Simulation summary

Task: estimate the PET-MAD-S 1.6 (machine-learned potential) result for stannite-type SnCdCu₂Se₄ (+4.5% uniaxial deformation along [001], cell otherwise fixed) (remark: without LO-TO splitting).
Answer: highest phonon wavenumber at q = 0 (without LO–TO splitting) 203 cm-1

Q: What does DFT-r2SCAN give for Ru₂CaAsP (I4mm, No. 107)?
A: The formation enthalpy is -0.9 eV atom⁻¹.

Task: estimate the DFT-r2SCAN result for La6Pt2In (C2/m).
Answer: N(EF) with SOC 0.85 per eV per atom

Task: estimate the DFT-r2SCAN result for MnPt5As (P4/mmm).
Answer: atomic volume 16 Å^3/atom

Task: estimate the DFT-r2SCAN result for NiBiO₃ (P2₁/m, No. 11).
Answer: antiferromagnetic transition temperature 305 K, MFA critical temperature Tc 417 K, TCW -392 K, bandwidth of the spin-wave dispersion 126 meV and largest spin-wave velocity 45 km s⁻¹
Experimentally, NiBiO3 (perovskite, P-1) has a Curie-Weiss temperature of -262 K. Experimentally, NiBiO3 (triclinic perovskite, P-1) has a Néel temperature of 300 K.

Q: What does HSE06 with spin–orbit coupling give for p-type conduction in beta-NbON?
A: The maximum S²σ/τ at 300 K is 17 ×10¹⁰ W/(m K² s), the maximum S²σ/τ at 600 K is 46 ×10¹⁰ W/(m K² s) and the maximum S²σ/τ at 900 K is 64 ×10¹⁰ W/(m K² s).

Task: estimate the DFT-HSE06 result for a RbSb₂(20-1) slab (C2/m, No. 12) (Sb termination above Sb and Rb, from the bulk band edges).
Answer: VBM depth below vacuum 4.8 eV

Q: What does DFT-HSE06 give for Pt₄AlTa (F-43m, No. 216)?
A: The lowest optical-branch frequency at the BZ center (negative for an imaginary mode) is -110.8 cm-1.

Task: estimate the DFT-r2SCAN result for MoAs₂ (C2/m, No. 12) (ε_biax = +1.2% in the (001) plane).
Answer: unit-cell edge length a 9.180 angstrom, b lattice parameter 3.366 angstrom, c lattice constant 7.713 angstrom, density 7.884 g/cm^3, average nearest-neighbor distance ⟨dNN⟩ 2.565 angstrom and shortest bond length from As to its first coordination sphere 2.470 angstrom
As measured, MoAs2 (C2/m) has a = 9.064, b = 3.295, c = 7.715 Å (on the paper's own axes).

Task: estimate the r2SCAN with HSE06 band edges result for Ca on ZnS(001) (remark: this method failed a lab check: a barrier's change between two contacts on one III–V crystal; this method failed a lab check: a barrier's change between two nitrides or other such compounds on Si or Ge).
Answer: EF − Ev at the interface 2.40 eV

Task: estimate the r2SCAN+rVV10 shifted to the HSE06 gap result for BN₂H₇ (Pbcn, No. 60).
Answer: optical absorption edge at 1 μm⁻¹ (direct transitions only) 7.73 eV, calculated E_onset − Eg 0.44 eV, optical absorption edge at 10 μm⁻¹ (direct transitions only) 8.14 eV, absorption coefficient at 589 nm from direct transitions 0.00 per μm and η_max of an ideal 0.5 μm thick solar cell (direct transitions only) 0.0 %

Task: estimate the r2SCAN with spin–orbit coupling result for electron transport in C₃H₁₀CaCl₂N₂O₄ (P-1, No. 2) (remark: The electrons are so heavy that they may hop rather than move in bands, which the calculation assumes).
Answer: thermopower at 300 K for a doping level of 1e+18 cm⁻³ -699 uV/K, thermopower at 300 K for a doping level of 1e+19 cm⁻³ -500 uV/K, thermopower at 300 K for a doping level of 1e+20 cm⁻³ -303 uV/K and thermopower at 300 K for a doping level of 1e+21 cm⁻³ -108 uV/K

Task: estimate the DFT-r2SCAN result for RuNiCoW (Pmmm, No. 47).
Answer: nickel electric field gradient (Vzz) 1.33 ×10²¹ V/m², asymmetry parameter of the electric field gradient at Ni 0.37, magnitude of CQ(Ni) 5.20 MHz, highest pure quadrupole resonance frequency of nickel 2.66 MHz, ruthenium electric field gradient (Vzz) -2.11 ×10²¹ V/m² and asymmetry parameter of the electric field gradient at Ru 0.59

Q: What does DFT-HSE06 give for a neutral tin-site vacancy (V_Sn) in ordered Ba₀.₅Sr₀.₅ZnSn (P-3m1, No. 164) (24 atoms/cell)?
A: The N(E) within ~0.4 eV of EF is 0.322 states/eV per atom.

Task: estimate the DFT-PBEsol result for Ta₄N₂PAs (P-6m2, No. 187).
Answer: C33 392.7 GPa, C44 122.8 GPa, VRH Poisson's ratio 0.328, polycrystalline P-wave velocity 5.239 km s⁻¹, isotropic aggregate VS 2.648 km s⁻¹ and θD^el 372.1 K

Q: What does HSE12 give for YZnGa (P63mc) (at 12 GPa)?
A: The lowest optical-branch frequency at the BZ center (negative for an imaginary mode) is 139.6 cm-1.

Task: estimate the DFT-r2SCAN result for Sn₃IrRh₂Mg₃ (P-62m, No. 189).
Answer: small-sphere absorption in water over the 400–700 nm range 16 μm²/μm³ and small-sphere absorption in water over the 700–1350 nm range 6.2 μm²/μm³

Task: estimate the DFT-HSE06 result for MnVCaP₂ (I-4m2, No. 119).
Answer: calculated Eg (one spin channel) 0.82 eV

Q: What does r2SCAN+U give for KMoO₅PCl (P4/nmm, No. 129)?
A: The magnetization M is 0.0 μ_B/atom.

Task: estimate the DFT-HSE06 result for Cs₆AtBr₅ (C2/m, No. 12).
Answer: calculated bandgap 4.8 eV

Q: What does DFT-HSE06 give for F on O's site next to interstitial H in rutile SnO2 (P42/mnm)?
A: The magnetic moment (q = +2) is 0 Bohr magnetons.

Q: What does DFT-r2SCAN give for RhY₄SeS₂ (P2/m, No. 10)?
A: The bulk elastic modulus is 79 GPa.

Q: What does SOGGA give for In2AsP (P4/mmm) (1 + 1 superlattice)?
A: The formation enthalpy is 0.0 eV atom⁻¹.

Q: What does r2SCAN+rVV10 give for CaSn4Te5 (I4/mmm)?
A: The in-plane (ab) electron effective mass is 0.13 m0 and the effective mass of electrons along the crystallographic c axis is 1.0 m0.

Q: What does DFT-r2SCAN give for Pu₂AsO₂ (P-3m1, No. 164)?
A: The N_6d(EF) of Pu in states/(eV·Pu atom) is 0.079, the N_5f(EF) of Pu in states/(eV·Pu atom) is 1.92, the N_4s(EF) of As in states/(eV·As atom) is 0.009, the N_4p(EF) of As in states/(eV·As atom) is 0.10 and the N_2p(EF) of O in states/(eV·O atom) is 0.034.

Q: What does PET-OMat-S (machine-learned potential) give for Zr2CoRuSi2 (C2/m)?
A: The bulk elastic modulus is 169 GPa.

Q: What does DFT-r2SCAN give for IrNi₂Nb (Pmmn, No. 59)?
A: The position of the reflectivity dip is 540 nm and the reflectance R(λ_dip) is 59 %.

Q: What does DFT-HSE06 give for Be on B's site next to a vacancy of N in BN (F-43m) (remark: Be_B–v_N(-2) has rearranged away from the named sites; v_N can rearrange into a lower defect)?
A: The pair binding energy (EF at the CBM, positive = bound) is 0.14 eV.

Q: What does DFT-PBEsol give for AuCrTe₄ (P2/m, No. 10)?
A: The atomic volume is 26 Å^3/atom.

Task: estimate the DFT (LDA) result for a Rh₂Ta(001) slab (I4₁/amd, No. 141) (12.0-Å-thick slab).
Answer: work function φ 5.0 eV

Task: estimate the DFT-HSE06 result for the zinc–zinc complex (Zn_Ga–Zn_Ga) in monoclinic Ga₂O₃.
Answer: pair binding energy (EF at midgap, positive = bound) -0.38 eV, pair binding energy (EF at the CBM, positive = bound) -0.38 eV and pair binding energy (neutral pair from neutral constituents, positive = bound) 0.70 eV

Task: estimate the DFT-r2SCAN result for ScYCa₂ (P4mm, No. 99).
Answer: normalized volume derivative of the magnetic moment, (V/M)(dM/dV) 0.98 and bulk modulus −V(∂P/∂V) 26.9 GPa